Calculations on Hf2TiRh3 [P-3m1] with r2SCAN yield an absorption cross section per particle volume (C<sub>abs</sub>/V) for a small sphere immersed in water, 400 to 700 nm of 17 μm²/μm³ and an absorption cross section per particle volume (C<sub>abs</sub>/V) for a small sphere immersed in water, 700 to 1350 nm of 7.4 μm²/μm³.
With LDA, we obtain for Ta2SiC [P63/mmc] a ΔE<sub>f</sub> of -0.60 eV atom⁻¹.
With r²SCAN+rVV10, we obtain for In<sub>2</sub>BiSb [P-4m2, No. 115] a bulk elastic modulus of 42 GPa.
With HSE06, we obtain for the Li interstitial in rocksalt strontium telluride a (+/0) CTL above the VBM of 2.40 eV and a (+/0) CTL below the CBM of 0.05 eV.
With r2SCAN, we obtain for gadolinium fluorosulfide [P4/nmm, No. 129] (remark: without LO-TO splitting) a top zone-centre optical mode of 361 1/cm.
Calculations on In<sub>7</sub>Te<sub>8</sub>Cl<sub>5</sub> [P1, No. 1] with r²SCAN+rVV10 yield a computed bandgap energy of 0.68 eV.
Calculations on LaMgNiAl [Amm2, No. 38] with r2SCAN yield a L* of 81, an a* value of -1, a CIE b* of 0.00 and a chroma C* of 1.
Calculations on Sr<sub>2</sub>Cu<sub>2</sub>Zn [Immm, No. 71] with r2SCAN yield a ρ (I ∥ a) at 300 K of 17 μΩ·cm, a ρ (I ∥ b) at 300 K of 32 μΩ·cm and a c-axis resistivity at 300 K of 53 μΩ·cm.
With r2SCAN, we obtain for Co<sub>3</sub>NiN [Pm-3m, No. 221] an interband ε<sub>2</sub> at 0.5 eV of 42, an interband ε<sub>2</sub> at 0.75 eV of 38, an interband ε<sub>2</sub> at 1 eV of 37, an interband ε<sub>2</sub> at 1.25 eV of 27, an interband ε<sub>2</sub> at 1.5 eV of 23 and an interband ε<sub>2</sub> at 2 eV of 18.
With HSE06, we obtain for WAu5 [R32] (remark: doubtful: the cells may be in different spin or electronic states, so their differences needn't come from the stated change) a DOS within ~0.2 eV of E<sub>F</sub> of 0.599 states/eV per atom.
Calculations on a neutral Mn vacancy in MnRhAsO [P4/nmm] (32-atom cell, from the pure elements) with r2SCAN yield an E<sub>form</sub> of 1.39 eV.
With r2SCAN, we obtain for a (100) slab of ZrCo<sub>2</sub>P<sub>2</sub> (slab thickness of about 7 Å, indexed in the ordered cell, Co atoms nearest the surface replaced with Mn) (remark: doubtful) an E<sub>vac</sub> − E<sub>F</sub> of 4.39 eV.
With r²SCAN+rVV10, we obtain for NbTe5 [Cmcm] a density ρ of 6.27 g/cm3, a decomposition energy (negative if stable) of 62 meV atom⁻¹, an E<sub>coh</sub> of 3.47 eV atom⁻¹ and a Fermi-level density of states of 0.40 per eV per atom.
Calculations on vanadium(III) oxide [Ia-3, No. 206] with HSE06 yield a volume per atom of 10.3 Å³/atom. In experiments on V2O3 (R-3c), the volume is 9.86 Å³/atom (diffraction).
With r²SCAN+rVV10, we obtain for CdO [Fm-3m] a volume per atom of 12.9 Å³/atom. Measurements on it find a volume of 12.95 Å³/atom (diffraction).
With r²SCAN+rVV10 with HSE06 band edges, we obtain for I-42d ZnSiAs2(110) on I-42d MgSiAs2(110) (remark: this method missed its lab check) a valence-band offset (ZnSiAs<sub>2</sub> minus MgSiAs<sub>2</sub>) of 0.41 eV and a conduction-band offset (ZnSiAs<sub>2</sub> minus MgSiAs<sub>2</sub>) of 0.35 eV.